Simulation summary

Formula, Symmetry, System, expt., Functional, Remark, Result
monoclinic LaGa3, C2/m, "(100) face, film thickness 10.9 Å", -, DFT (PBEsol), -, density of states within about 0.2 eV of the Fermi level 0.370 states/eV per atom
orthorhombic NiCu3, Pmmn, -, -, r2SCAN meta-GGA, -, plasma frequency 5.66 eV; rms Fermi velocity 5.79 ×10⁵ m/s; resistivity times mean free path 9.28 ×10⁻¹⁶ Ω m²; lowest plasma frequency 5.40 eV; highest plasma frequency 5.90 eV; resistivity times mean free path along best axis 8.66 ×10⁻¹⁶ Ω m²
P6/mmm TaB2(10-11) on Ia-3 Gd2O3(110), -, -, -, r²SCAN+rVV10, this method failed a lab check: work of separation, work of separation 1.35 J/m²
orthorhombic MgZn3O4, Cmmm, [100] axis strained uniaxially by -0.8%, "MgZn3O4 (alloy, P63mc): band gap 3.83 eV (film, optical absorption)", vdW-DF-cx, -, calculated band gap 1.42 eV
27H-carborundum, P3m1, "biaxial ε∥ = +1%, (0001) plane", -, MACE-MPA-0 (machine-learned potential), -, "energy relative to the unstrained cell 3.738 meV/atom; mean in-plane stress, positive in tension 5.590 GPa"
monoclinic InSeS, P21/c, -, -, HSE06 with spin-orbit coupling, -, excess of the least direct gap over the band gap by HSE06 with spin-orbit coupling 0.31 eV; narrowing of HSE06's band gap by spin-orbit coupling 0.04 eV
C13H7CdNO5, P-1, -, -, r²SCAN+rVV10, -, "electrons per atom (filled shells, N 2p) 3.2; band centre from the valence band top (filled shells, N 2p) -6.93 eV; electrons per atom (filled shells, H 1s) 0.7; band centre from the valence band top (filled shells, H 1s) -6.10 eV; electrons per atom (filled shells, Cd 4d) 10; band centre from the valence band top (filled shells, Cd 4d) -6.40 eV"
orthorhombic Mg3Au2Al, Ibam, -, -, r2SCAN meta-GGA, -, interband ε2 (0.5 eV) 148; interband ε2 (0.75 eV) 101; interband ε2 (1 eV) 62; interband ε2 (1.25 eV) 37; interband ε2 (1.5 eV) 22; interband ε2 (2 eV) 11
SrRhBi, P21/m, -, -, r²SCAN+rVV10, -, field gradient Vzz (Sr) -6.63 ×10²¹ V/m²; field gradient's asymmetry (Sr) 0.31; quadrupole coupling size (Sr) 48.9 MHz; highest NQR line (Sr) 8.09 MHz; field gradient Vzz (Rh) 3.45 ×10²¹ V/m²; field gradient's asymmetry (Rh) 0.85
rhombohedral BaSrCuGe, R3m, -, -, r²SCAN+rVV10, -, wavelength (dip in reflectance) 540 nm; reflectance (dip in reflectance) 37 %
rutile-type nickel difluoride, -, -, "bulk modulus 119.75 GPa (298 K, isothermal)", r²SCAN+U, -, gap slope with pressure 3.8 meV/GPa; calculated gap slope with log volume -0.47 eV; calculated least direct gap slope with log volume -0.47 eV; log moment slope with log volume 0.05; hydrostatic bulk modulus 125 GPa
RhTaO4, P-421m, -, -, r2SCAN meta-GGA, -, formation energy -2.17 eV/atom
monoclinic Ba3In3Al, C2/m, -, -, r2SCAN meta-GGA, -, shear modulus 14.4 GPa; Young's modulus 36.7 GPa; Poisson ratio 0.27; density 5.05 g/cm³; hydrostatic bulk modulus 26.6 GPa; universal anisotropy index 1.5
trigonal WSeS (tungsten sulfide selenide), P-3m1, -, -, HSE06 + spin-orbit coupling, -, "undoped Seebeck coefficient (a, 600 K) -220 μV/K; undoped Seebeck coefficient (a, 900 K) -179 μV/K"
monoclinic CuAlTeSe, Cc, "(010) face, outermost layer Cu, subsurface AlTeSe, from the bulk band edges", -, r2SCAN meta-GGA, -, surface electron affinity 3.70 eV
double perovskite Sr2CuIrO6, -, -, -, r²SCAN+U, -, field gradient Vzz (Sr) -4.35 ×10²¹ V/m²; field gradient's asymmetry (Sr) 0.04; quadrupole coupling size (Sr) 32.1 MHz; highest NQR line (Sr) 5.35 MHz; field gradient Vzz (Cu) -18.7 ×10²¹ V/m²; field gradient's asymmetry (Cu) 0.00
P3121 BiPO4(10-10) on I-4 BPO4(100), -, -, -, r²SCAN+rVV10, -, shortest distance across 1.42 Å
tetragonal RuRhAl2, P4/mmm, -, -, r2SCAN meta-GGA, "metallic, and in good metals electrons carry most of the heat", bulk over shear modulus 1.69; longitudinal sound speed 6.95 km/s; transverse sound speed 3.99 km/s; mean sound speed 4.43 km/s; Debye temperature 559 K; minimum lattice thermal conductivity 1.5 W/(m K)
YUO4, P4/mmm, -, -, DFT (PBEsol), -, largest spin moment on one atom 1.068 μB
Sr2YAlTe5, Cmc21, "interstitial H, in the growth that favours it most", -, r²SCAN+rVV10 with HSE06 band edges, -, formation energy with Fermi level in mid gap 1.57 eV
orthorhombic Sr3Ru2Ge7, Cmmm, -, -, r2SCAN meta-GGA, -, unscreened plasma energy of free electrons 3.61 eV; least unscreened plasma energy over polarisations 2.20 eV; lowest plasmon 14.80 eV; plasmonic quality −ε1/ε2 at 633 nm 0.32; sunlight absorbed by an opaque piece 42 %; daylight through a 10 nm film 33 %
tetragonal MnAg4Au4, I4/mmm, -, -, r2SCAN meta-GGA, -, nearest neighbours (Mn–Au) 2.82 Å; nearest neighbours (Ag–Ag) 2.84 Å
tetragonal RbAu4Ga4, I4/m, -, -, r2SCAN meta-GGA, -, plasma frequency 3.87 eV; rms Fermi velocity 8.55 ×10⁵ m/s; resistivity times mean free path 29.0 ×10⁻¹⁶ Ω m²; lowest plasma frequency 3.58 eV; highest plasma frequency 4.40 eV; resistivity times mean free path along best axis 23.5 ×10⁻¹⁶ Ω m²
"Ag (110) (Fm-3m) grown on SrZn2P2 (0001) (P-3m1), lattice match 3", -, -, -, r²SCAN+rVV10, -, shortest distance across 2.53 Å; interface dipole 0.0862 eV